DFT results

Formula	Space group	System	experiment	Theory	Remark	Result
orthorhombic MnOF	No. 74	temp. 600 K	-	r2SCAN+U	-	median mean free path of heat-carrying phonons 10 nm; median vg of heat-carrying phonons 3.6 km s⁻¹; τ_median of heat-conducting phonons 2.4 ps
LaTaO4	Pbca	O 1s core level	-	HSE06	-	binding energy below the valence band edge 526.51 eV
monoclinic LiScW2O8 (lithium scandium tungstate)	No. 15	-	-	r2SCAN+rVV10	-	incompressibility 107 GPa
monoclinic Rb2Mo3O10 (rubidium trimolybdate)	No. 15	-	-	r²SCAN	-	Fröhlich coupling constant α for electrons 15.7; dimensionless Fröhlich hole–phonon coupling constant 12.0; average ħω_LO 37 meV
hexagonal Ba3SbBO3	No. 194	temperature: 900, bands: hse06, carriers: holes, doping: 19	-	AMSET without the carriers' screening of phonons (r2SCAN's bands fitted to HSE06's, without spin-orbit coupling)	-	μh (AMSET, 900 K) 2 cm2/V·s; AMSET hole mobility along the second-best axis at 900 K 0.0 cm2/V·s; ratio of POP to total scattering rate for holes in the pristine crystal at T = 900 K 96 %; Fröhlich scattering rate for holes in the pristine material at 900 K 839.3 per ps; μp from AMSET at 900 K and 10¹⁹ holes/cm³ 2 cm2/V·s; p-type conductivity at p = 10¹⁹ cm⁻³ and 900 K (AMSET) 3 S/cm
orthorhombic YSn	No. 63	-	-	r²SCAN	-	second-order elastic constant C11 109 GPa; second-order elastic constant C12 44.7 GPa; second-order elastic constant C13 54.6 GPa; second-order elastic constant C22 104 GPa; second-order elastic constant C23 46.4 GPa; second-order elastic constant C33 111 GPa
hexagonal Ni5Pt	No. 189	-	-	r²SCAN	-	saturation magnetisation μ_0M_s 0.70 T; spin polarization ratio at the Fermi level -79 %
beta-strontium orthosilicate	No. 14	temp. 300 K	-	r²SCAN	-	lattice thermal conductivity 1.8 W m-1 K-1; κL (isotopically pure) 1.8 W m-1 K-1; lattice thermal conductivity of a polycrystal with 100 nm grains 1.5 W m-1 K-1; thermal diffusivity of the lattice 0.82 mm²/s; volumetric heat capacity at constant volume 2.22 MJ/(m³ K); heat-capacity-weighted anharmonic phonon linewidth as a percentage of frequency 3.3
monoclinic Ti3NiPd3As4	No. 6	-	-	r²SCAN	-	ρλ along the worst axis 198 ×10⁻¹⁶ Ω m²
trigonal BaMgAg2V2O8	No. 147	+2.25% strain applied along the [1-100] axis	-	PET-OMAD-S (machine-learned potential)	-	lowest zone-centre optic mode frequency (negative when imaginary) 29.17 cm-1
monoclinic Cs4PtO4	No. 12	ε_biax = +1.5% in the (001) plane	-	GGA-PBEsol	-	calculated energy gap 0.00 eV
TiRuSi	Pnma	holes	-	HSE06 + spin-orbit coupling	-	maximum power factor divided by relaxation time at 300 K 3.8 ×10¹⁰ W/(m K² s); maximum power factor divided by relaxation time at 600 K 7.1 ×10¹⁰ W/(m K² s); maximum power factor divided by relaxation time at 900 K 14 ×10¹⁰ W/(m K² s)
cubic ScNi2	No. 227	(100) surface, non-spin-polarized	-	r²SCAN	-	vacuum work function 3.68 eV
monoclinic Sc2Ti4Al3C3	No. 15	-	-	r²SCAN	-	second-order elastic constant C46 -0.8 GPa
monoclinic Ti2IClBr4	No. 6	-	-	HSE06+D3(BJ)	-	calculated Eg^dir 1.570 eV
interface between Cr(110) and baddeleyite-type ZrO2(001)	-	-	-	r2SCAN+rVV10	-	interface distance d_int 1.48 Å
orthorhombic Cr2GeN	No. 63	-	-	r²SCAN	-	ρλ along the worst axis 20.3 ×10⁻¹⁶ Ω m²
rhombohedral Mn3Fe5O12	No. 148	double counting: following, bands: pbesol, kelvin: 600, wavelength: 633	-	PBEsol+DMFT at 600 K with no U on the anions	-	DMFT reflectance at 633 nm 15 %; optical absorption coefficient α at λ = 633 nm (DMFT) 5.1 per μm; DMFT absorption onset (α = 5 μm⁻¹) in the insulating state 1.4 eV; DMFT solar absorptance of a 200 nm film 61 %
rhombohedral germanium telluride	-	ε_biax = -0.5% in the (0001) plane	unstrained GeTe (distorted rock salt, R3m): band gap 0.6 eV	GGA-PBEsol	-	calculated energy gap 0.35 eV
orthorhombic Sc3Se	No. 63	(010) surface, Se termination above 2 Sc	-	r²SCAN	-	surface energy 0.94 J/m²
monoclinic TcO3Cl	No. 14	-	-	r2SCAN+rVV10	-	ΔHf -1.27 eV/atom
Ba4RhAu2	C2/m	-	-	r²SCAN	-	magnetic moment per atom 0.04 μ_B/atom
monoclinic Rb2CdUTe4	No. 10	-	-	r2SCAN+rVV10	-	dNN(Cd–Te) 3.02 Å; dNN(U–Te) 3.07 Å; dNN(Rb–Te) 3.55 Å
monoclinic KAgScBr6	No. 5	-	-	r2SCAN+rVV10	-	convex hull distance ΔE_hull 52 meV per atom; cohesive energy of the solid 3.29 eV/atom; calculated density 3.85 g/cm^3
In0.0625Al0.25Ga0.6875N/GaN heterojunction grown on GaN(10−10)	-	-	-	HSE06 + spin-orbit coupling	this method failed a lab check: barrier for holes	VBM of In0.0625Al0.25Ga0.6875N relative to GaN -0.143 eV
Ba8PtAu2In	P2/m	-	-	r²SCAN	-	highest NQR transition frequency for In 26.6 MHz
Ti6CoNi5	C2/m	-	-	r²SCAN	-	dNN(Ti–Ni) 2.46 Å; dNN(Ti–Co) 2.51 Å
ZnMoTeO6	P21212	N on O's site, site 4c at 0.24 0.18 0.21	-	r2SCAN+rVV10 with HSE06 band edges	further charges may be stable	charge-state transition level (3+/1+) referenced to the VBM 1.12 eV; charge-state transition level (3+/1+) under the CBM 3.01 eV; charge-state transition level (1+/0) referenced to the VBM 1.26 eV; donor ionization energy (1+/0) 2.87 eV; acceptor ionization energy (0/1−) 1.33 eV; charge-state transition level (0/1−) under the CBM 2.80 eV
tetragonal TiNbMnCo	No. 99	-	-	r²SCAN	-	Vzz(Ti) 0.19 ×10²¹ V/m²; ηQ(Ti) 0.00; unsigned quadrupole coupling constant (QCC) of Ti 1.13 MHz; highest NQR transition frequency for Ti 0.241 MHz; Vzz(Nb) 2.48 ×10²¹ V/m²; ηQ(Nb) 0.00
tetragonal CaSnS2	No. 123	-	-	GGA-PBEsol	-	Hill-averaged shear modulus GH 33.15 GPa; isotropic Young's modulus in the Voigt–Reuss–Hill (VRH) scheme 84.39 GPa; stiffness matrix element C11 108.5 GPa; stiffness matrix element C12 56.34 GPa; stiffness matrix element C13 20.16 GPa; stiffness matrix element C33 146.7 GPa
Pbcn W2C(101) on Pnma MoGe2(001)	-	-	-	r2SCAN+rVV10	-	work of separation 4.40 J/m²; minimum distance across the interface d_min 2.51 Å; Φ(W2C) − Φ(MoGe2) 0.02 eV
AgCu2O4	I41/a	-	-	r²SCAN	-	magnetic moment per atom 0.00 μ_B/atom